DFT results

Calculations on Ca₃YRhO₆ (R3̄c, no. 167) with r2SCAN yield an energy above hull (E_hull) of 37 meV per atom, a cohesive energy Ec of 5.82 eV per atom and a density of 4.85 g/cm3. With r2SCAN, we obtain for LaRh₂Sn (Pmmn, no. 59) an enthalpy of formation of -0.75 eV per atom. Calculations on the Ge(Mo) defect (site 2 of 2) in beta′-MoO₃ (P2₁/c, no. 14) (1 in 8) with HSE06 yield a calculated largest Eg near the Fermi energy of 2.429 eV, a calculated energy gap between occupied and unoccupied states of 2.429 eV, a cell spin magnetic moment of 2 μB and a largest local magnetic moment (spin contribution) of 0.739 μB. Experimentally, undoped MoO3 (orthorhombic alpha-MoO3, Pnma) has a band gap of 3.2 eV. With r2SCAN+rVV10 with HSE06 band edges, we obtain for the Asᵢ defect in ordered AlSb₀.₅As₀.₅ (P4̄m2, no. 115) a transition level ε(0/1−) measured from the VBM of 0.74 eV and a transition level ε(0/1−) measured down from the CBM of 0.59 eV. Calculations on Cs₃Sm₂TbS₆ (C2/m, no. 12) with r2SCAN+rVV10 shifted to the HSE06 gap yield a long-wavelength refractive index of 2.18, an ion-clamped dielectric constant of 4.76, a refractive index at a wavelength of 589 nm of 2.29, a birefringence in the long-wavelength limit of 0.067, a Δn at 589 nm of 0.085 and an Abbe number Vd of 14. With r2SCAN, we obtain for Ga₂GeSe (I4̄2d, no. 122) (at 600 K) a phonon thermal conductivity along the a axis of 4.5 W/(m·K), a b-direction phonon thermal conductivity kph of 4.5 W/(m·K) and a κL along c of 4.5 W/(m·K). Calculations on MoMnCo₄ (F4̄3m, no. 216) with r2SCAN yield a partial DOS of Mo 4d states at EF per eV and Mo atom of 1.50, a partial DOS of Mn 3d states at EF per eV and Mn atom of 0.48 and a partial DOS of Co 3d states at EF per eV and Co atom of 0.73. Calculations on Hf4C2SeS (P-6m2) with r2SCAN yield a density of electronic states at εF of 0.14 per eV per atom. Calculations on Mg2AgAl (P63/mmc) with EAM (force field) yield an elastic stiffness constant C44 of 13.04 GPa, a Hill-averaged Poisson ratio of 0.375, a polycrystalline longitudinal sound velocity of 4.577 km s⁻¹, a polycrystalline transverse sound velocity of 2.044 km s⁻¹ and a θD from elastic constants of 249.0 K. With r2SCAN, we obtain for SrAl₂O₄ (P6₁22, no. 178) a n(Al 3p) per atom summed over filled states of 0.7, a VBM-referenced center of mass of the occupied Al 3p partial DOS of -2.90 eV, a n(O 2p) per atom summed over filled states of 5.3 and a VBM-referenced center of mass of the occupied O 2p partial DOS of -1.89 eV. Calculations on Nb3Ti2Mo4 (P-3m1) (on the lattice of Nb3W2Mo4) with PBEsol yield a phonon-limited in-plane resistivity ρab at 300 K of 30.19 μΩ·cm, a 300 K lattice-scattering resistivity along c of 30.72 μΩ·cm, a total EPC strength λ of 0.752 and an average distance an electron travels between collisions at 300 K of 2.983 nm. Calculations on holes in Mg₅Pd₁₀Si₁₆ (F4̄3m, no. 216) with r2SCAN with spin–orbit coupling (remark: The undoped crystal's own electrons and holes change the coefficient by 10 μV/K or more up to 10²¹ per cm³ at 300 K, up to 10²¹ at 600 K and up to 10²¹ at 900 K, and the second set's often at heavier doping and lower temperature too. Those values, of which some even have their sign reversed, hang on the overlap, and on giving electrons and holes the same relaxation time. HSE06 gives these bands no gap) yield a Seebeck coefficient α for a doping density of 1e+18/cm³ at 600 K of -51 μV K⁻¹, a Seebeck coefficient α for a doping density of 1e+19/cm³ at 600 K of -51 μV K⁻¹, a Seebeck coefficient α for a doping density of 1e+20/cm³ at 600 K of -48 μV K⁻¹ and a Seebeck coefficient α for a doping density of 1e+21/cm³ at 600 K of 2 μV K⁻¹. Calculations on a random alloy of InTa₀.₃₅Nb₀.₆₅O₄ (P2/c, no. 13) with r2SCAN yield an average Ta–O nearest-neighbor distance of 2.00 Å and an average Nb–O nearest-neighbor distance of 2.01 Å. With r2SCAN+U, we obtain for ZnNi2IrO6 (R3) an effective mass of electrons in the (001) plane of 0.87 m_e and a c-axis electron effective mass of 3.8 m_e. With LDA, we obtain for AlB2-type YSi₂ (-0.8% uniaxial strain along [0001]) a lowest zone-center optical phonon frequency (negative if imaginary) of 137.1 cm⁻¹. With r2SCAN, we obtain for Au₂AgIn (Fm3̄m, no. 225) a R(450 nm) of 74 %, a R(550 nm) of 68 %, a R(633 nm) of 68 % and a R(650 nm) of 69 %.